Crystal; Space group; Method; Calculated width of the largest electronic gap close to E_F [eV]; Calculated occupied-unoccupied gap [eV]; measured
Al2CS; R3m; mBJ; 1.661; 1.661; -
MoSSe; P3m1; DFT-LDA; 0.459; 0.459; MoSSe (P3m1): optical gap = 1.78 eV (film, 1 layer, 0 K, photoluminescence of the neutral exciton)
wurtzite CdTe; -; HSE06@PBE; 1.553; 1.553; CdTe (P63mc): band gap = 1.47 eV (film, UV-Vis absorption)
Mo4S3Te5; Cm; HSE06@PBE; 0.960; 0.960; -